The electron affinity is 65 kJ/mol for chromium (Cr) and 29 kJ/mol for gallium (Ga).